DFT results

YCuS2 in P3m1 by PBEsol → lowest q = 0 optical phonon frequency ν_opt (minus sign if imaginary) 95.66 1/cm
Sr2Rh2Sb in C2/c by r²SCAN → optical reflectivity R at 450 nm 46 %, optical reflectivity R at 550 nm 49 %, optical reflectivity R at 633 nm 54 %, optical reflectivity R at 650 nm 55 %
M'-type TaLuO4 by r²SCAN → frequency ω of the strongest infrared-active mode 657 1/cm, intensity of the strongest IR band 1103 km/mol, combined IR intensity of all vibrational modes 5800 km/mol, max. polar LO freq. 830 1/cm
SnZrSc2 in P4/mmm, #123 by r²SCAN → on-site magnetic moment m_Sc 0.46 Bohr magnetons, on-site magnetic moment m_Zr 0.74 Bohr magnetons, on-site magnetic moment m_Sn -0.04 Bohr magnetons
IrCrTa2 in P4/mmm, #123, (001)-plane biaxial strain: -3.6%, cell clamped out of plane by r²SCAN → DOS within ~0.2 eV of EF 0.541 states/eV per atom, mean Fermi velocity ⟨vF⟩ 4.225 10⁵ m/s, strain energy 70.30 meV atom⁻¹, ⟨σ∥⟩ (tension positive) -22.39 GPa
VO2(A) in P4/ncc, #130 by r²SCAN+U → vibrational contribution to the free energy at 50 K 76 meV atom⁻¹, vibrational contribution to the free energy at 100 K 75 meV atom⁻¹, vibrational contribution to the free energy at 200 K 69 meV atom⁻¹, vibrational contribution to the free energy at 298 K 55 meV atom⁻¹, vibrational contribution to the free energy at 600 K -19 meV atom⁻¹, vibrational contribution to the free energy at 1000 K -172 meV atom⁻¹
K2Cs2OI2 in I4/mmm, #139 by r²SCAN → lowest q = 0 optical phonon frequency ν_opt (minus sign if imaginary) 31.67 1/cm
film of crystalline Ta3Be on HfO2, with 4.5 O/nm² at the interface by r²SCAN with HSE06 band edges (remark: a learned potential made the glass; doubtful) → hole Schottky barrier 4.114 eV
beta-Al2TiO5 in Cmcm, (010) surface, ending in 2 O over 2 Al, from the bulk band edges by HSE06 → conduction band minimum below the vacuum level 4.33 eV
B2 ReTi by PBEsol → elastic shear modulus 88 GPa, Young's modulus 236 GPa
Pb2Rb2TeO6 in C2/m, #12 by r²SCAN → E_hull 66 meV atom⁻¹, cohesive energy 3.76 eV per atom, theoretical density 6.27 g/cc, ΔHf (incl. SOC) -1.295 eV per atom
AgZn2GaO4 in I-42m by r²SCAN (remark: signs depend on the cell's orientation) → linear EO (Pockels) coefficient r63 -11.2 pm/V, linear EO (Pockels) coefficient r41 -10.4 pm/V
PaIn2LiTe4 in P2/m, #10 by r²SCAN+rVV10 → real part of the dielectric constant at a wavelength of 633 nm 16, optical dielectric constant (imaginary part, 633 nm) 11
Mg2KCs3Cl8 in P-3m1, #164 by r²SCAN+rVV10 → average electron effective mass 0.44 m_0
RhFeCaC2 in I-4m2, #119 by r²SCAN → ε″ (interband, 0.5 eV) 25, ε″ (interband, 0.75 eV) 26, ε″ (interband, 1 eV) 26, ε″ (interband, 1.25 eV) 20, ε″ (interband, 1.5 eV) 17, ε″ (interband, 2 eV) 15
Fe9Nb2La in C2/m, #12, hafnium on the niobium site, on 1 of 6 sublattice sites by PBEsol → cell length a 8.395 Å, unit-cell parameter b 4.846 Å, cell length c 8.334 Å, doped-site bond distance d_avg, averaged over the 16 nearest neighbours 2.877 Å, relative change in mean atomic volume 0.708 %
monolayer MoSe2 on Cu(111) by r²SCAN+rVV10 → work of separation without relaxation 0.913 J m-2, equilibrium interlayer distance deq 2.49 Å, WF of the contact 4.96 eV, VL shift on addition of the two-dimensional layer -0.573 eV
Ga2IrRuCa in P4/nmm, #129 by r²SCAN → 4d orbital population per Ru atom (occupied states) 7.4, normalized first moment of the occupied Ru 4d projected density of states about EF -2.11 eV, 5d orbital population per Ir atom (occupied states) 8.3, normalized first moment of the occupied Ir 5d projected density of states about EF -2.53 eV, 4s orbital population per Ga atom (occupied states) 1.2, normalized first moment of the occupied Ga 4s projected density of states about EF -6.87 eV
CrAuO2 in R-3m, #166 by r²SCAN → maximum local magnetic moment 2.45 Bohr magnetons, magnetization 0.00 T, energy by which FM order is favored over the best competing order -6 meV per magnetic atom
SnPd2S3 in P-3m1, #164 by r²SCAN → EFG tensor eigenvalue Vzz for Sn -10.2 ×10²¹ V/m², asymmetry parameter of the electric field gradient at Sn 0.00, EFG tensor eigenvalue Vzz for S -2.89 ×10²¹ V/m², asymmetry parameter of the electric field gradient at S 0.94, magnitude of e²qQ/h at the S site 4.84 MHz, highest nuclear quadrupole resonance frequency of sulfur 2.75 MHz
Au2Co2Zr5 in Cmce, #64 by r²SCAN → Co–Co nearest-neighbor distance 2.56 Å, NN Zr–Co separation 2.62 Å, NN Zr–Au separation 2.83 Å
GaAlIn2Se4 in C2, #5 by HSE06 → theoretical density 4.781 g/cc, average nearest-neighbour interatomic distance 2.578 Å, cell length a 10.38 Å, unit-cell parameter b 8.558 Å, cell length c 6.215 Å, conventional unit-cell parameter β 126.1 deg
chalcopyrite MgGeP2, shear strain of +0.75% between the [100] and [001] directions by MACE-MPA-0 (machine-learned potential) → lowest q = 0 optical phonon frequency ν_opt (minus sign if imaginary) 105.0 1/cm
C9H6FNO3S in P-1, #2 by r²SCAN+D3(BJ) → atomic volume 10.4 Å3/atom; vs observed: volume = 11.53 Å³/atom (298 K, diffraction)